DFT results

[PBEsol] CuKSe in Cmcm, no. 63: mean atomic volume = 33.4 Å³ per atom; vs measured: CuKSe (P63/mmc): volume = 24.06 Å³/atom (diffraction)
[r²SCAN] LuMn6Ge6 in P6/mmm: C11 = 274 GPa, C12 = 65.7 GPa, C13 = 59.1 GPa, C33 = 322 GPa, C44 = 85.3 GPa
[HISS] Al5As3Sb2 in R3m, on the lattice of Ga5As3Sb2: theoretical band gap = 1.62 eV
[r2SCAN+rVV10 with HSE06 band edges] P3121 Te (10-10) on top of P63/mmc InSe (0001): valence band offset ΔEv (positive if lower in InSe) = 0.92 eV, conduction band offset ΔEc (positive if lower in InSe) = 0.21 eV
[r²SCAN] Bi2O5Sn in Pnma, no. 62: density of states effective mass for electrons = 1.7 m_0, Nc at 300 K = 5.5e+19 cm^-3, energy difference between the first and second conduction bands = 0.00 eV, hole effective mass = 3.1 m_0, m*_DOS,h = 5.3 m_0, 300 K effective density of valence-band states NV = 3e+20 cm^-3
[r2SCAN+rVV10] C16H6O10V2 in I4122: B/G ratio = 3.06, longitudinal wave speed cL = 7.34 km s⁻¹, S-wave velocity VS = 3.50 km s⁻¹, mean sound velocity vm = 3.94 km s⁻¹, Debye temperature θD = 435 K, minimal lattice thermal conductivity (k_min) = 1.1 W/m·K
[HISS] MnAl in P4/mmm, at 10 GPa (remark: doubtful): mean atomic volume = 13.8 Å³ per atom
[r²SCAN] B3Be8Li3O16Zn2 in Pc, no. 7: E_form = -2.62 eV/atom
[r²SCAN] B6P (boron subphosphide) in R-3m, no. 166: average κL at 300 K = 200.6 W/m·K, lattice thermal conductivity perpendicular to the c axis at 300 K = 206.5 W/m·K, κL along the c axis at 300 K = 188.8 W/m·K, direction-averaged lattice contribution to the thermal conductivity at 300 K with every element isotopically pure = 225.8 W/m·K; vs measured: thermal conductivity = 38 W/(m K) (boron carbide type, polycrystal, 300 K)
[r2SCAN+rVV10 with HSE06 band edges] Cu2GaAlTe4 in I-4, interstitial H: (+1/-1) charge transition level above the VBM = 0.54 eV, (+1/-1) charge transition level below the CBM = 1.05 eV
[HSE06] BrHINp in R3m, no. 160: theoretical lowest direct bandgap = 3.28 eV
[r²SCAN] NbNi15Ge4 in P4/mmm: minimum Ni–Ge interatomic distance = 2.47 angstrom, nearest-neighbour spacing d(Ni–Ni) = 2.50 angstrom, minimum Nb–Ni interatomic distance = 2.52 angstrom
[r2SCAN+rVV10] C6H6N2O in P21/c: effective mass of holes at 15° to the ab-plane normal = 3.3 m_0, hole mass along the b-axis = 15 m_0, hole effective mass at 15 degrees from the crystallographic a direction = 20 m_0
[r²SCAN] AgAuCl6SnSr in R3, no. 146: E_form = -1.29 eV/atom
[HSE06] FeMn2Ni in Pmm2, no. 25: polycrystalline transverse sound velocity = 3.846 km s⁻¹, Debye characteristic temperature from elastic data = 593.8 K
[r²SCAN] CoPdSb4 in P2/m, no. 10: unscreened intraband plasma energy = 3.68 eV, minimum principal-axis bare plasma energy ħω_p,min = 2.61 eV, energy of the lowest-lying plasmon = 17.18 eV, solar absorptance at zero transmittance = 43 %, visible light transmittance of a 10 nm film = 15 %, spectral extent of optical hyperbolicity = 0.00 eV